{"formula": "K3Tl3PbO8", "sg": "R-3m, no. 166", "xc": "DFT (r2SCAN)", "Vzz at the Pb nucleus [×10²¹ V/m²]": 11.6, "quadrupole asymmetry parameter for lead": 0.00}
{"formula": "Cu3Te2Se", "sg": "Imm2", "xc": "DFT (r2SCAN)", "λ at the reflectance dip [nm]": 480, "reflectance at the dip [%]": 12}
{"formula": "orthorhombic LiGaS2", "xc": "DFT (r2SCAN)", "remark": "signs depend on the cell's orientation", "piezoelectric tensor component e15 [C/m²]": -0.14, "piezoelectric tensor component e24 [C/m²]": -0.09, "piezoelectric tensor component e31 [C/m²]": -0.12, "piezoelectric tensor component e32 [C/m²]": -0.17, "piezoelectric tensor component e33 [C/m²]": 0.24}
{"formula": "Au5Ge2Sb2", "sg": "C2/m", "xc": "DFT (r2SCAN)", "imaginary part of the dielectric constant due to interband transitions at 0.5 eV": 77, "imaginary part of the dielectric constant due to interband transitions at 0.75 eV": 57, "imaginary part of the dielectric constant due to interband transitions at 1 eV": 38, "imaginary part of the dielectric constant due to interband transitions at 1.25 eV": 33, "imaginary part of the dielectric constant due to interband transitions at 1.5 eV": 27, "imaginary part of the dielectric constant due to interband transitions at 2 eV": 22}
{"formula": "Mg4AuSn", "sg": "Pnma, no. 62", "xc": "DFT (r2SCAN)", "E_f [eV per atom]": -0.3}
{"formula": "AgSnP2Se6", "sg": "C2, no. 5", "xc": "r2SCAN+rVV10", "N_4d(EF) of Ag in states/(eV·Ag atom)": 0.079, "N_5s(EF) of Sn in states/(eV·Sn atom)": 0.95, "N_5p(EF) of Sn in states/(eV·Sn atom)": 0.016, "N_3p(EF) of P in states/(eV·P atom)": 0.030, "N_4p(EF) of Se in states/(eV·Se atom)": 0.40}
{"formula": "Cu2PdF8", "sg": "P21/c, no. 14", "xc": "DFT (r2SCAN)", "mean atomic volume [Å³ per atom]": 12}
{"formula": "rock salt HgO", "sg": "Fm-3m, no. 225", "xc": "DFT-PBEsol", "mean atomic volume [Å³ per atom]": 14, "observed": "HgO (Imm2): volume 16.13 Å³/atom (diffraction)"}
{"formula": "Cu3Mo2O9", "sg": "Pnma, no. 62", "xc": "DFT (r2SCAN)", "percentage change in lattice constant a for a volume change of 1%": 0.58, "Δb/b (%) per 1% ΔV/V": 0.00, "linear strain along c (%) per 1% increase in volume": 0.42}
{"formula": "BaCaPuO6", "sg": "P-31c, no. 163", "xc": "r2SCAN shifted to the HSE06 gap", "refractive index at 589 nm (E ⊥ c)": 2.18, "index of refraction along c at a wavelength of 589 nm": 2.10}
{"formula": "amorphous Al–Hf–O (36.7 at.% Al, 2.8 at.% Hf and 60.6 at.% O)", "xc": "DFT (r2SCAN)", "remark": "a learned potential made the glass", "static dielectric constant": 9.624}
{"formula": "ZnV2O6", "sg": "C2, no. 5", "xc": "DFT-PBEsol", "remark": "doubtful: this method may have relaxed the cell to another structure than the given one", "E_f [eV per atom]": -2.2}
{"formula": "BaPdC2O6", "sg": "R-3m", "xc": "MACE-MPA-0 (machine-learned potential)", "mean atomic volume [Å³ per atom]": 14}
{"formula": "DyVO4", "sg": "I41/amd, no. 141", "xc": "MACE-MPA-0 (machine-learned potential)", "lowest optical-branch frequency at the BZ center (negative for an imaginary mode) [cm^-1]": 105.8}
{"formula": "Fe5Si", "sg": "P-3m1, no. 164", "xc": "DFT (r2SCAN)", "rigidity modulus [GPa]": 50, "Young modulus [GPa]": 138}
{"formula": "Ga2B2N3P", "sg": "R3m, no. 160", "xc": "r2SCAN+rVV10", "density of states within about 0.2 eV of the Fermi energy [states/eV per atom]": 0.147}